Computed values

formula  symmetry  case  experimental value  method  remark  result
MgBi2  P4/nmm  -  -  r²SCAN+rVV10  -  formation energy -0.03 eV per atom
Ba<sub>2</sub>PdPt<sub>3</sub>Ga<sub>4</sub>  P-4m2  -  -  r2SCAN  -  volume 21.0 Å³ per atom
Ga2SnTe  I-42d  at 300 K  -  r²SCAN+rVV10  -  median free path (heat carriers) 150 nm; median speed (heat carriers) 2.0 km/s; median lifetime (heat carriers) 92 ps
amorphous Al76Hf17Si7 oxynitride with 8% N  -  -  -  r2SCAN  a learned potential made the glass  static dielectric constant 10.880
SbAs<sub>3</sub>  R-3m  -  -  r²SCAN+rVV10  -  interband ε2 (0.5 eV) 42; interband ε2 (0.75 eV) 38; interband ε2 (1 eV) 32; interband ε2 (1.25 eV) 31; interband ε2 (1.5 eV) 30; interband ε2 (2 eV) 24
P4/nmm BiOI(001) on P4/nmm LaSF(001), fit 2  -  -  -  r²SCAN+rVV10 with HSE06 band edges  -  valence offset (film less substrate) -0.0892 eV; conduction offset (film less substrate) -0.431 eV
SrNi(PO<sub>4</sub>)<sub>2</sub>  C2/m  -  -  r²SCAN+U shifted to the HSE06 gap  -  refractive index at long wavelengths 2.14; electronic permittivity 4.58; refractive index at 589 nm 2.41; birefringence at long wavelengths 0.189; birefringence at 589 nm 0.377; onset of direct absorption at 1 per μm 2.52 eV
Ni<sub>2</sub>ZrSi  P6<sub>3</sub>/mmc  -  -  r2SCAN  -  site moments (Ni) 0.11 μB
KRbLiVTe<sub>4</sub>  I-4  -  -  r2SCAN  -  formation energy -0.82 eV per atom
NbVMn  Amm2  -  -  r2SCAN  -  net magnetic moment 0.00 μB per atom
VTiSn<sub>2</sub>C<sub>4</sub>  P3m1  -  -  PET-OMat-S (machine-learned potential)  -  lowest optical phonon at the zone centre (negative if imaginary) 41.60 cm⁻¹
IrSn  P6/mmm  -  -  r2SCAN  -  states at Fermi level with spin-orbit coupling 0.31 per eV per atom
cesium silver bismuth bromide double perovskite  -  -  C44 10.1 GPa (single crystal, 293 K, Brillouin light scattering)  PBE0  -  elastic constant C33 33.9 GPa; elastic constant C44 6.9 GPa; elastic constant C66 6.9 GPa
Cu4TiGeSe6  Cm  -  -  SCAN  doubtful: it includes the strain energy of another functional's geometry  formation energy -0.45 eV per atom
Na<sub>3</sub>ErTm<sub>2</sub>S<sub>6</sub>  C2/m  -  -  r²SCAN shifted to the HSE06 gap  4f levels left out  onset of direct absorption at 1 per μm 4.17 eV; calculated onset above band gap 0.90 eV; onset of direct absorption at 10 per μm 4.23 eV; direct absorption at 589 nm 0.00 per μm; efficiency of an ideal solar cell 0.5 μm thick by direct absorption 0.0 %
Pd4AuTe  Cmmm  -  -  r2SCAN  -  states at the Fermi level per eV per atom of its element (Pd 4d) 0.37; states at the Fermi level per eV per atom of its element (Au 5d) 0.17; states at the Fermi level per eV per atom of its element (Te 5s) 0.068; states at the Fermi level per eV per atom of its element (Te 5p) 0.49